Simulation summary

KNi4Be2As2 (P4/mmm) was studied in PET-MAD, harmonic, at constant volume, on a structure that the potential relaxed and DFT didn't, where its harmonic heat capacity at 298 K by a learned potential equals 196.2 J/(mol K).

Experiment gives TaB2 (P6/mmm) a linear thermal expansion coefficient of 8.2 10⁻⁶/K (300 to 1300 K), a heat capacity of 48.12 J/(mol K) (AlB2 type) and a standard entropy of 44.4 J/(mol K) (298 K). Within DFT-PBEsol, AlB2-type TaB2 (P6/mmm) is found to have a lowest optical phonon at the zone centre (negative if imaginary) of 418.6 cm⁻¹, a mean linear thermal expansion coefficient at 300 K of 5.982 10⁻⁶/K, a mean Grüneisen parameter at 300 K of 1.874, a heat capacity at constant pressure at 300 K of 50.49 J/(mol K) and an entropy at 298.15 K of 47.43 J/(mol K).

chalcopyrite Ga0.5Al0.5As was studied in PET-OMAD-S (machine-learned potential), where its lowest optical phonon at the zone centre (negative if imaginary) equals 77.33 cm⁻¹, its mean linear thermal expansion coefficient at 300 K equals 4.431 10⁻⁶/K, its mean Grüneisen parameter at 300 K equals 0.524, its heat capacity at constant pressure at 300 K equals 45.62 J/(mol K) and its entropy at 298.15 K equals 62.44 J/(mol K).

Within DFT-PBEsol, L12 Pt3Pb (Pm-3m) is found to have a lowest optical phonon at the zone centre (negative if imaginary) of 85.50 cm⁻¹, a mean linear thermal expansion coefficient at 300 K of 12.29 10⁻⁶/K, a mean Grüneisen parameter at 300 K of 3.134, a heat capacity at constant pressure at 300 K of 102.04 J/(mol K) and an entropy at 298.15 K of 185.80 J/(mol K).

LiScZn6 (Fm-3m) was studied in a learned potential, harmonic, on a structure that the potential relaxed and DFT didn't, where its ratio of the lowest phonon gap's upper edge to its lower (1 if there is no gap) by a learned potential equals 1.56, its zero-point energy by a learned potential equals 26.2 meV per atom and its vibrational entropy at 298 K by a learned potential equals 311.2 J/(mol K).

Within self-consistent phonons (a learned potential corrected by r2SCAN, on DFT's structure as the potential relaxed it when warm), LuOs3B2 (P6/mmm) (temperature: 300) is found to have a vibrational entropy at 300 K by SCPH in a potential corrected to r2SCAN of 182.4 J/(mol K) and an anharmonicity σ, without zero-point motion, at 300 K by SCPH in a potential corrected to r2SCAN of 0.23.

SrCu5P3 (Cmcm) was studied in a learned potential, quasi-harmonic to first order, at constant pressure, on a structure that the potential relaxed and DFT didn't, where its heat capacity at constant pressure at 300 K by a learned potential equals 215.1 J/(mol K).

Within PBEsol, harmonic, at constant volume, orthorhombic LaLuO3 is found to have a harmonic heat capacity at 298 K by PBEsol of 105.5 J/(mol K).

CsCl-type RuSi (Pm-3m) was studied in DFT-PBEsol, where its mean linear thermal expansion coefficient at 300 K equals 7.835 10⁻⁶/K, its mean Grüneisen parameter at 300 K equals 2.188, its heat capacity at constant pressure at 300 K equals 44.74 J/(mol K) and its entropy at 298.15 K equals 46.58 J/(mol K).

U2OsC2 (I4/mmm) was studied in PBEsol, quasi-harmonic to first order, at constant pressure, where its heat capacity at constant pressure at 300 K by PBEsol equals 110.5 J/(mol K).

When Nb (Im-3m) is measured, the linear thermal expansion coefficient is 7.3 10⁻⁶/K (bcc, 298 K), the Grüneisen parameter is 1.68, the heat capacity is 25.3 J/(mol K) (bcc, 298 K) and the standard entropy is 36.4 J/(mol K) (298.15 K, evaluated compilation). Within PET-OMAD-S (machine-learned potential), Nb (Im-3m) is found to have a mean linear thermal expansion coefficient at 300 K of 8.308 10⁻⁶/K, a mean Grüneisen parameter at 300 K of 1.617, a heat capacity at constant pressure at 300 K of 24.30 J/(mol K) and an entropy at 298.15 K of 37.38 J/(mol K).

Within r2SCAN, harmonic, at constant volume, ScAuSi (P-6m2) (element: Au) is found to have a harmonic heat capacity at 298 K by r2SCAN of 68.7 J/(mol K).